AlVO4 (space group Cmcm) was studied in GAM, where its calculated band-gap energy equals 2.93 eV.

PbTi2HfO6 (space group Fm-3m) (at 8 GPa) was studied in LDA, where its calculated band-gap energy equals 0.00 eV.

Within GW (G0W0@r2SCAN), kotoite-type B2Ni3O6 is found to have a calculated band-gap energy of 4.78 eV.

tetragonal La2Mn2O3Se2 (space group I4/mmm) was studied in HSE, where its calculated band-gap energy equals 2.50 eV. As measured, it has an optical gap of 1.56 eV (single crystal, dark exciton).

rhombohedral GeN3Sr3 (space group R-3) was studied in HSE, where its calculated band-gap energy equals 0.79 eV.

MgZrPd (space group P-62m) was studied in r²SCAN, where its calculated band-gap energy equals 0.00 eV.

monoclinic K2O12Os3V (space group Cm) was studied in HSE, where its calculated band-gap energy equals 0.36 eV.

cubic CaF2 (space group Fm-3m) was studied in HSE, where its calculated band-gap energy equals 9.45 eV. Experimentally, CaF2 (Fm-3m) has a band gap of 12.2 eV (fluorite, low temperature).

Ba2As2TeO9 (space group P-1) was studied in HSE, where its calculated band-gap energy equals 5.14 eV.

Within r²SCAN, rhombohedral C5HfSi4 (space group R3m) is found to have a calculated band-gap energy of 1.42 eV.

hexagonal CGaW2 (space group P63/mmc) (under 1.5 GPa) was studied in HSE12, where its calculated band-gap energy equals 0.00 eV.

Na3Ni3IO8 (space group R-3m) was studied in HSE, where its calculated band-gap energy equals 2.45 eV.

Within DD-RSH-CAM, tetragonal AsB2P (space group I-42d) (+0.8% uniaxial strain parallel to [001]) is found to have a calculated band-gap energy of 1.87 eV.

Within HSE, trigonal NbO6PuSr (space group P-31c) is found to have a calculated band-gap energy of 3.20 eV.

Within r²SCAN, cubic BaO4Y2 (space group Fd-3m) is found to have a calculated band-gap energy of 3.89 eV.

Within GW (G0W0@r2SCAN), monoclinic N6Zn (space group C2) is found to have a calculated band-gap energy of 6.70 eV.

Within HSE, tetragonal CoSb2Y (space group P4/nmm) is found to have a calculated band-gap energy of 0.00 eV.

Within HISS, C22H14 (space group P-1) (at 1 GPa) is found to have a calculated band-gap energy of 1.17 eV. In experiments on C22H14 (P-1) at ambient pressure, the optical gap is 1.78 eV (10 K, reflectance and transmission).

Within HSE, triclinic Cl4Cu7Na2O14Se4 (space group P-1) is found to have a calculated band-gap energy of 3.20 eV.

Within HSE, orthorhombic HfRaTe3 (space group Pnma) is found to have a calculated band-gap energy of 0.53 eV.

triclinic Cd4Hg2MgTe8Zn (space group P1) was studied in HSE, where its calculated band-gap energy equals 1.25 eV.

orthorhombic IrMnMoNi (space group Pmmm) was studied in optB86b-vdW (remark: doubtful), where its calculated band-gap energy equals 0.00 eV.

Within HSE, tetragonal Ca2O4Si (space group I4/mmm) (under 16 GPa) is found to have a calculated band-gap energy of 6.11 eV.

rhombohedral CrO13Pb4Sb3 (space group R3m) was studied in HSE, where its calculated band-gap energy equals 1.90 eV.